Computed values

Within r²SCAN+rVV10 with HSE06 band edges, F on Se's site in Ba5Se4S [Immm] (site 4j at 0.5 0 0.3) is found to have a transition level above valence band (+1/0) of 2.80 eV and a transition level below conduction band (+1/0) of 0.04 eV.
Within DFT-r2SCAN, ZrNiRhAu [Pmmm] is found to have an electrons per atom (filled shells, Au 5d) of 9.5 and a band centre from the Fermi level (filled shells, Au 5d) of -6.05 eV.
KH2SCl [Pmma] was studied in r²SCAN+rVV10, where its formation energy equals -1.0 eV per atom.
Within DFT-r2SCAN, a neutral O vacancy in Sc2O2(SeO3) [P21/c] (site 4e at 0.45 0.65 0.1, O-rich) is found to have a formation energy of 3.0 eV.
C17H9ClN2O2 [P-1] was studied in r²SCAN+rVV10, where its electron effective mass equals 8.90 electron masses.
ThGeO4 [I41/amd] (at 300 K) was studied in DFT-r2SCAN, where its median free path (heat carriers) equals 56 nm, its median speed (heat carriers) equals 2.8 km/s and its median lifetime (heat carriers) equals 18 ps.
Within r²SCAN with HSE06 band edges, the point defect Ti_Hf in CaHfTi2O7 [P-1] (2i site at (0.5, 0.76, 0.97)) (remark: further charges may be stable) is found to have a zero phonon line (electron capture at charge +4) of 3.47 eV and a classical barrier to nonradiative capture (electron capture at charge +4) of 0.03 eV.
Within DFT-r2SCAN, Ca2NiPd3Sb4 [P-4m2] is found to have a states at the Fermi level of 0.46 per eV per atom.
Within DFT-r2SCAN, Hg3AsS4Cl [P6_3mc] is found to have a bulk modulus of 28 GPa.
Sr2CeCrO6 [P2_1/c] was studied in r²SCAN+U, where its field gradient Vzz (Sr) equals -3.89 ×10²¹ V/m², its field gradient's asymmetry (Sr) equals 0.66, its quadrupole coupling size (Sr) equals 28.7 MHz, its highest NQR line (Sr) equals 4.60 MHz, its field gradient Vzz (Cr) equals -8.23 ×10²¹ V/m² and its field gradient's asymmetry (Cr) equals 0.07.
Within r²SCAN+rVV10 with HSE06 band edges, S vacancy in GeSiS3 [P21/c] (site 4e at 0.51 0.74 0.8, in the growth that favours it most) (remark: further charges may be stable) is found to have a formation energy with Fermi level at valence band top (charge +2) of -0.03 eV, a formation energy with Fermi level at valence band top (charge 0) of 2.07 eV, a formation energy with Fermi level at valence band top (charge -1) of 4.33 eV and a formation energy with Fermi level at valence band top (charge -2) of 6.45 eV.
Y2FeCo3Si4 [P-4m2] was studied in DFT-r2SCAN, where its magnetic moment equals 0.0 μB per atom.
Within GFN1-xTB (tight binding), Sn2Si3Ge3 [Pm] (+2% axial strain in the [001] direction) is found to have an energy relative to the unstrained cell of 2.621 meV/atom and a uniaxial stress, positive in tension of 1.626 GPa.
TiCuGaAl [Pmmm] was studied in DFT-r2SCAN, where its electrons per atom (filled shells, Ti 3d) equals 3.1, its band centre from the Fermi level (filled shells, Ti 3d) equals -1.70 eV, its electrons per atom (filled shells, Cu 3d) equals 9.7, its band centre from the Fermi level (filled shells, Cu 3d) equals -3.33 eV, its electrons per atom (filled shells, Ga 4s) equals 1.1 and its band centre from the Fermi level (filled shells, Ga 4s) equals -6.97 eV.
Ti6VIn [R-3m] was studied in DFT-r2SCAN, where its electrons per atom (filled shells, In 5p) equals 3.0 and its band centre from the Fermi level (filled shells, In 5p) equals -2.43 eV.
Within r²SCAN+rVV10, Pnna BiNbO4(010) on P42/mnm SnO2(101) is found to have a work of separation of 1.03 J/m², a shortest distance across of 2.19 Å and an interface dipole of -2.51 eV.
Ge0.75Si0.25/Ge0.90625Si0.09375 grown on Si0.0625Ge0.9375(001) was studied in HSE06+SOC, where its electron barrier from the first layer into the second equals 0.071 eV, its hole barrier from the first layer into the second equals -0.094 eV, its calculated first layer's gap equals 0.823 eV and its calculated second layer's gap equals 0.799 eV.
Within r²SCAN+rVV10, Sr2ZnSbN [P2_1/m] is found to have an electron mass (along b) of 0.57 m_e, an electron mass (at 23° from the normal to the bc plane) of 0.64 m_e and an electron mass (at 23° from c) of 1.5 m_e.
Within r²SCAN+DMFT at 600 K with a fixed double counting, CrMn4Co10Ga5 [R-3m] is found to have a resistivity's change with a tenth of the assumed scattering rate of 6 %, a paramagnet's power factor at 600 K by DMFT of 0.2 μW/(cm K²) and a paramagnet's electronic thermal conductivity at 600 K by DMFT of 7.4 W/(m K).
ZnSnF6 [R-3] was studied in rMS-RPBEl, where its volume equals 15 Å³ per atom. In experiments on it, the volume is 13.55 Å³/atom (diffraction).
Cu7Al3(110) surface [C2/m] (film thickness 10.7 Å) was studied in DFT-PBEsol, where its surface energy equals 1.8 J/m².
RuNiCo4 [C2/m] was studied in DFT-HSE06, where its magnetic moment equals 1.8 μB per atom.
Within DFT (LDA), Hf2WAl2Ga [C2/m] is found to have a density of states within about 0.4 eV of the Fermi level of 0.618 states/eV per atom.
Within LAK, the point defect Sc_Mg in MgSiO3 post-perovskite (sublattice concentration 1/6) is found to have a calculated widest gap near the Fermi level of 5.009 eV and a calculated gap between filled and empty levels of 0.925 eV. When undoped MgSiO3 (enstatite, Pbca) is measured, the band gap is 8.8 eV (300 K, normal-incidence specular reflectance).